Computed values

According to SOGGA, RbNaZnS$_2$ (C2/c, monoclinic) has a volume per atom of 25 Å3/atom.

According to r²SCAN, the Hf$_3$Zr$_6$O (061) surface (Cmc2$_1$, orthorhombic) has a molecular H$_2$ adsorption energy (DFT, r2SCAN) of -0.55 eV.

At the r²SCAN+rVV10 level, the cubic gallium phosphide (110) surface shows a surface ionization energy of 5.5 eV. Experiment gives the (110) surface of GaP (F-43m) a surface ionisation energy of 5.95 eV ((110) face).

At the r²SCAN level, CoRu4Ir (Amm2) shows a bulk resistivity times mean free path along the axis where the product is largest of 19.4 ×10⁻¹⁶ Ω m².